First-principles data

Within a learned potential, quasi-harmonic to first order, at constant pressure, on a structure that the potential relaxed and DFT didn't, HoPd₆Ge₃ (space group P-6m2, #187) is found to have a Cp at room temperature (MLIP) of 243 J/(mol K).
Ru₂Ir (space group P-3m1, #164) was studied in PET-OMAD-S (machine-learned potential), where its S at 298.15 K equals 93.69 J/(mol K).
Within PET-OMAD-S (machine-learned potential), NbMo (space group Pm-3m, #221) is found to have a directionally averaged linear coefficient of thermal expansion (CTE) at room temperature of 6.429 ×10⁻⁶ K⁻¹, a Grüneisen parameter at room temperature of 1.629, a Cp at room temperature of 47.22 J/(mol K) and a S at 298.15 K of 60.72 J/(mol K).
Th2BiSb (space group P4/mmm) was studied in r2SCAN, harmonic, where its upper edge divided by lower edge of the lowest-frequency gap in the r2SCAN phonon spectrum (set to 1 without a gap) equals 1.11, its zero-point energy EZP from r2SCAN phonons equals 17.2 meV atom⁻¹ and its vibrational contribution to the entropy at 298 K using the r²SCAN functional equals 192.4 J/(mol K).
monazite-type terbium(III) phosphate (TbPO4) was studied in r2SCAN, quasi-harmonic to first order, at constant pressure, with the electrons' part, if any, where its CP (r²SCAN, T = 300 K) equals 100.8 J/(mol K). As measured, TbPO4 (I41/amd) has a heat capacity of 105.3 J/(mol K) (298.15 K, fit to adiabatic calorimetry).
Within PET-OMAD-S (machine-learned potential), ordered RuGe₀.₂₅Si₀.₇₅ (space group R3, #146) is found to have a minimum optical phonon frequency ω_min at the Γ point (imaginary modes negative) of 132.8 1/cm, a directionally averaged linear coefficient of thermal expansion (CTE) at room temperature of 5.362 ×10⁻⁶ K⁻¹, a Grüneisen parameter at room temperature of 1.090, a Cp at room temperature of 44.56 J/(mol K) and a S at 298.15 K of 50.84 J/(mol K).
Within a learned potential, quasi-harmonic to first order, at constant pressure, on a structure that the potential relaxed and DFT didn't, Lu₂SnC (space group P6₃/mmc, #194) is found to have a Cp at room temperature (MLIP) of 90.8 J/(mol K).
NdRe₂Si₂ (space group Imma, #74) was studied in PBEsol, quasi-harmonic to first order, at constant pressure, where its PBEsol specific heat at constant pressure at room temperature equals 115.0 J/(mol K).
Within PET-OMAD-S (machine-learned potential), Be4SeS3 (space group P-43m) is found to have a directionally averaged linear coefficient of thermal expansion (CTE) at room temperature of 6.203 ×10⁻⁶ K⁻¹, a Grüneisen parameter at room temperature of 0.784, a Cp at room temperature of 149.44 J/(mol K) and a S at 298.15 K of 136.08 J/(mol K).
lithium fluoride (LiF) was studied in PET-OMAD-S (machine-learned potential), where its directionally averaged linear coefficient of thermal expansion (CTE) at room temperature equals 33.05 ×10⁻⁶ K⁻¹, its Grüneisen parameter at room temperature equals 1.869, its Cp at room temperature equals 42.90 J/(mol K) and its S at 298.15 K equals 35.88 J/(mol K). In the lab, it shows a linear thermal expansion coefficient of 34.2 10⁻⁶/K, a Grüneisen parameter of 1.65 (rock salt, low-temperature limit), a heat capacity of 41.8 J/(mol K) (300 K) and a standard entropy of 35.9 J/(mol K) (cubic, 298 K).
ordered Cd₀.₅Hg₀.₅S (space group P3m1, #156) was studied in DFT-PBEsol, where its minimum optical phonon frequency ω_min at the Γ point (imaginary modes negative) equals 32.56 1/cm, its directionally averaged linear coefficient of thermal expansion (CTE) at room temperature equals 3.158 ×10⁻⁶ K⁻¹, its CTE ∥ c at room temperature equals 4.423 ×10⁻⁶ K⁻¹, its Grüneisen parameter at room temperature equals 0.373, its Cp at room temperature equals 46.68 J/(mol K) and its S at 298.15 K equals 80.14 J/(mol K).
Al₃Cu (space group Pm-3m, #221) was studied in PET-OMAD-S (machine-learned potential), where its directionally averaged linear coefficient of thermal expansion (CTE) at room temperature equals 10.44 ×10⁻⁶ K⁻¹, its Grüneisen parameter at room temperature equals 1.019, its Cp at room temperature equals 93.00 J/(mol K) and its S at 298.15 K equals 128.80 J/(mol K).
Within PBEsol, harmonic, Na2LiPd3 (space group R-3m) is found to have an ω_upper/ω_lower for the first phonon band gap (PBEsol, 1 if none) of 1.2, a phonon zero-point energy (ZPE) with the PBEsol functional of 31.6 meV atom⁻¹, a vibrational contribution to the entropy at T = 298 K from DFT-PBEsol of 204.6 J/(mol K) and a constant-volume heat capacity at 298 K (PBEsol, harmonic approximation) of 139.8 J/(mol K).
Within r2SCAN with the coupling to phonons, LaPtIn (space group P-62m, #189) is found to have an electronic specific heat coefficient γ calculated with r2SCAN of 8.89 mJ/(mol K²). In experiments on LaPtIn (P-62m), the Sommerfeld coefficient is 7.35 mJ/(mol K²) (at a low temperature, from the heat capacity, on a polycrystal).
Ru2Si (space group P-62m) was studied in DFT-PBEsol, where its minimum optical phonon frequency ω_min at the Γ point (imaginary modes negative) equals 89.70 1/cm, its directionally averaged linear coefficient of thermal expansion (CTE) at room temperature equals 6.966 ×10⁻⁶ K⁻¹, its Grüneisen parameter at room temperature equals 2.015, its Cp at room temperature equals 68.25 J/(mol K) and its S at 298.15 K equals 81.48 J/(mol K).
Within PET-OMAD-S (machine-learned potential), TaMo (space group Pm-3m) is found to have a directionally averaged linear coefficient of thermal expansion (CTE) at room temperature of 7.104 ×10⁻⁶ K⁻¹, a Grüneisen parameter at room temperature of 1.899, a Cp at room temperature of 47.94 J/(mol K) and a S at 298.15 K of 67.68 J/(mol K).
Zn3HgSe4 (space group P-43m) was studied in DFT-PBEsol, where its directionally averaged linear coefficient of thermal expansion (CTE) at room temperature equals 6.642 ×10⁻⁶ K⁻¹, its Grüneisen parameter at room temperature equals 0.741, its Cp at room temperature equals 191.52 J/(mol K) and its S at 298.15 K equals 316.32 J/(mol K).
aluminium (Al) was studied in DFT-PBEsol, where its directionally averaged linear coefficient of thermal expansion (CTE) at room temperature equals 19.06 ×10⁻⁶ K⁻¹, its Grüneisen parameter at room temperature equals 2.012, its Cp at room temperature equals 23.80 J/(mol K) and its S at 298.15 K equals 26.71 J/(mol K). When it is measured, the linear thermal expansion coefficient is 23.8 10⁻⁶/K (fcc, 273 to 373 K), the Grüneisen parameter is 2.17 (fcc), the heat capacity is 24 J/(mol K) (fcc, 293 K) and the standard entropy is 28.3 J/(mol K) (298.15 K).
muriate of potash (KCl) was studied in DFT-PBEsol, where its directionally averaged linear coefficient of thermal expansion (CTE) at room temperature equals 36.48 ×10⁻⁶ K⁻¹, its Grüneisen parameter at room temperature equals 1.571, its Cp at room temperature equals 51.02 J/(mol K) and its S at 298.15 K equals 82.28 J/(mol K). Experimentally, KCl (Fm-3m) has a linear thermal expansion coefficient of 36.9 10⁻⁶/K (283 K), a Grüneisen parameter of 1.54 (298 K, from expansion), a heat capacity of 50.68 J/(mol K) (273 K) and a standard entropy of 82.6 J/(mol K) (298.15 K, evaluated compilation).
Within a learned potential, harmonic, on a structure that the potential relaxed and DFT didn't, γ-ZrH (space group P42/mmc) (element: H) is found to have an upper-to-lower edge frequency ratio of the lowest phonon band gap (machine-learning potential, 1 if no gap) of 4.31, a zero-point energy from a machine-learned potential of 132.1 meV atom⁻¹, a harmonic lattice entropy at 298 K from ML force field phonons of 36.0 J/(mol K), a hydrogen phonon band centre from a machine-learned interatomic potential of 1269 1/cm and an rms displacement of H along one axis at 298 K from a machine-learned potential of 0.132 Å.
Within r2SCAN, quasi-harmonic to first order, at constant pressure, cubic K₂LiAlF₆ is found to have a CP (r²SCAN, T = 300 K) of 221 J/(mol K).
Within PET-OMAD-S (machine-learned potential), L12 scandium trialuminide (ScAl3) is found to have a minimum optical phonon frequency ω_min at the Γ point (imaginary modes negative) of 227.3 1/cm, a directionally averaged linear coefficient of thermal expansion (CTE) at room temperature of 14.97 ×10⁻⁶ K⁻¹, a Grüneisen parameter at room temperature of 1.692, a Cp at room temperature of 91.32 J/(mol K) and a S at 298.15 K of 95.80 J/(mol K). When it is measured, the linear thermal expansion coefficient is 16 10⁻⁶/K (polycrystal, 298 to 1173 K, push-rod dilatometry).
Within PBEsol, quasi-harmonic to first order, at constant pressure, with the electrons' part, if any, Ir₄Zn₃Ge (space group Im-3m, #229) is found to have a PBEsol specific heat at constant pressure at room temperature of 195.2 J/(mol K).
Within PBEsol, quasi-harmonic to first order, at constant pressure, with the electrons' part, if any, Ba4Bi2O (space group I4mm) is found to have a PBEsol specific heat at constant pressure at room temperature of 172.9 J/(mol K).
TiAgIrAl (space group F-43m, #216) was studied in DFT-PBEsol, where its minimum optical phonon frequency ω_min at the Γ point (imaginary modes negative) equals 88.34 1/cm, its directionally averaged linear coefficient of thermal expansion (CTE) at room temperature equals 10.82 ×10⁻⁶ K⁻¹, its Grüneisen parameter at room temperature equals 2.286, its Cp at room temperature equals 97.24 J/(mol K) and its S at 298.15 K equals 142.36 J/(mol K).
sodium lanthanum disulfide (NaLaS2) (space group P2/m, #10) was studied in PBEsol, harmonic, where its ω_upper/ω_lower for the first phonon band gap (PBEsol, 1 if none) equals 1, its phonon zero-point energy (ZPE) with the PBEsol functional equals 29.9 meV atom⁻¹, its vibrational contribution to the entropy at T = 298 K from DFT-PBEsol equals 136.8 J/(mol K) and its constant-volume heat capacity at 298 K (PBEsol, harmonic approximation) equals 94.4 J/(mol K).
LaNi₂P₂ (space group I4/mmm, #139) was studied in DFT-PBEsol, where its minimum optical phonon frequency ω_min at the Γ point (imaginary modes negative) equals 100.8 1/cm, its directionally averaged linear coefficient of thermal expansion (CTE) at room temperature equals 13.94 ×10⁻⁶ K⁻¹, its Grüneisen parameter at room temperature equals 2.238, its Cp at room temperature equals 118.75 J/(mol K) and its S at 298.15 K equals 149.75 J/(mol K).
Within a learned potential, harmonic, on a structure that the potential relaxed and DFT didn't, Sr₄SnW₂O₁₂ (space group R-3, #148) is found to have an upper-to-lower edge frequency ratio of the lowest phonon band gap (machine-learning potential, 1 if no gap) of 1.18, a zero-point energy from a machine-learned potential of 62.3 meV atom⁻¹ and a harmonic lattice entropy at 298 K from ML force field phonons of 431 J/(mol K).
Within PBEsol, quasi-harmonic to first order, at constant pressure, with the electrons' part, if any, L12 TiPt₃ (space group Pm-3m, #221) is found to have a PBEsol specific heat at constant pressure at room temperature of 98.4 J/(mol K).
Li2MoZn7 (space group Cmmm) was studied in a learned potential, quasi-harmonic to first order, at constant pressure, on a structure that the potential relaxed and DFT didn't, where its Cp at room temperature (MLIP) equals 237 J/(mol K).
Within DFT-PBE, rocksalt rubidium bromide (RbBr) is found to have a directionally averaged linear coefficient of thermal expansion (CTE) at room temperature of 43.68 ×10⁻⁶ K⁻¹, a Grüneisen parameter at room temperature of 1.647, a Cp at room temperature of 52.66 J/(mol K) and a S at 298.15 K of 111.40 J/(mol K). As measured, it has a linear thermal expansion coefficient of 38 10⁻⁶/K (NaCl type), a Grüneisen parameter of 1.5 (298.15 K, thermodynamic), a heat capacity of 52.8 J/(mol K) (298.15 K, evaluated compilation) and a standard entropy of 108.3 J/(mol K) (298.2 K, heat capacity integration).
Within a learned potential, quasi-harmonic to first order, at constant pressure, on a structure that the potential relaxed and DFT didn't, La2Pd3Ge4 (space group Cmcm) is found to have a Cp at room temperature (MLIP) of 221.4 J/(mol K).